Simulation summary

Formula  Space group  System  Theory  Remark  Result  experimental value
Mg4ZnO5  I4/m  +1.5% biaxial strain in the (100) plane, other dimensions held  r2SCAN  -  mean distance to the closest neighbouring atom 2.102 Å; shortest Zn–neighbor distance in the first coordination shell 2.136 Å; maximum first-shell bond length around zinc 2.171 Å  -
P42/nmc HfO2(100)/I41/amd TiO2(112) interface  -  -  r2SCAN+rVV10  -  interface separation energy 1.30 J/m²; minimum interfacial distance 1.72 Å; interface dipole barrier -0.904 eV  -
Sc4InGaN2  P-6m2  -  r2SCAN  -  ΔEf -1.34 eV/atom  -
wittichenite BiCu3S3  -  -  LDA  it relaxed far from the starting structure; without LO-TO splitting  maximum zone-center phonon frequency (no LO-TO splitting) 372 cm⁻¹  BiCu3S3 (P212121): highest zone-centre phonon = 331 cm⁻¹ (film, Raman)